First-principles data

rhombohedral Al$_{3}$MoHf$_{2}$ (space group R$\bar{3}$m, No. 166) / PBEsol / K$_{0}$ 144 GPa
tetragonal Ga$_{5}$Rh$_{6}$ (space group I4/mmm, No. 139) / r²SCAN / K$_{0}$ 211 GPa
rhombohedral Al$_{7}$P$_{2}$As$_{3}$Sb$_{2}$ (space group R3m, No. 160) / PBEsol / K$_{0}$ 68 GPa
triclinic Zn$_{2}$Cu$_{4}$SiGeSe$_{5}$S$_{3}$ (space group P1, No. 1) / PBEsol / K$_{0}$ 77 GPa
hcp Ag (space group P63/mmc) / r²SCAN / K$_{0}$ 102 GPa; vs experiment: Ag (fcc, Fm-3m): bulk modulus = 104 GPa
tetragonal Al$_{2}$GaLiAs$_{2}$Se$_{2}$ (space group P$\bar{4}$m2, No. 115) / r2SCAN+rVV10 / K$_{0}$ 56 GPa
AgCuF$_6$Mg (space group P$\bar{3}$1c) / r²SCAN / K$_{0}$ 67 GPa
orthorhombic CaGaO$_{4}$B (space group Ccc2, No. 37) / r²SCAN / K$_{0}$ 88 GPa
2H-SnS2 (space group P-3m1) / optB88-vdW, Reuss's bound, as under hydrostatic pressure / K$_{0}$ 26 GPa; vs experiment: bulk modulus = 27.9 GPa
rhombohedral cadmium orthotellurate (space group R$\bar{3}$, No. 148) / r²SCAN / K$_{0}$ 126 GPa
orthorhombic silver phosphate (space group Pmn2$_{1}$, No. 31) / r²SCAN / K$_{0}$ 67 GPa
Ca3Pd2 (space group Immm) / PBEsol / K$_{0}$ 46 GPa
rhombohedral barium hexafluorostannate (space group R$\bar{3}$, No. 148) / r²SCAN / K$_{0}$ 43 GPa
CaRu2Ge2 (space group I4/mmm) / r²SCAN / K$_{0}$ 113 GPa
La6C2NSe3 (space group C2/m) / r²SCAN / K$_{0}$ 88 GPa
hexagonal close-packed ruthenium / r²SCAN / K$_{0}$ 340 GPa; vs experiment: bulk modulus = 348 GPa (hcp, powder, 300 K, diamond-anvil cell x-ray diffraction)
orthorhombic TiIn$_{20}$Au$_{3}$Se$_{32}$ (space group Fmm2, No. 42) / r2SCAN+rVV10 / K$_{0}$ 31 GPa
tetragonal NiK$_{2}$O$_{2}$ (space group I4/mmm, No. 139) / r2SCAN+U / K$_{0}$ 34 GPa
YZrTaN3 (space group P21/m) / r²SCAN / K$_{0}$ 242 GPa
monoclinic C$_{5}$H$_{5}$Cl$_{3}$GaN (space group P2$_{1}$/c, No. 14) / rVV10 / K$_{0}$ 12 GPa
orthorhombic Ag$_{2}$SrSiSe$_{4}$ (space group I222, No. 23) / r2SCAN+rVV10 / K$_{0}$ 47 GPa
orthorhombic Al$_{7}$Cu$_{5}$Sr (space group Imm2, No. 44) / r²SCAN / K$_{0}$ 103 GPa
orthorhombic Pd$_{2}$W (space group Immm, No. 71) / r²SCAN / K$_{0}$ 262 GPa
trigonal Al$_{2}$Ni$_{2}$ScLa (space group P$\bar{3}$m1, No. 164) / PBEsol / K$_{0}$ 85 GPa